a Pourbaix diagram (r²SCAN, with tabulated energies of ions and oxides) predicts that wulfenite (MoPbO4) (space group I4_1/a) has a max. atomic fraction in aqueous or gaseous species (O and H not counted, pH = 5 to 9, E = 0.6 to 1 V) of 0.0 %, a Pilling–Bedworth-type ratio (O-containing solid product volume over parent volume) at the point of lowest stability in the pH 5 to 9, 0.6 to 1 V window of 0.0, a largest thermodynamic driving force for aqueous decomposition ΔG_pbx from 0.6 to 1 V at pH 5 to 9 of 0.00 eV per atom and a log10 of maximum solubility in mol/kg over pH 5 to 9 and 0.6 to 1 V of -7.8.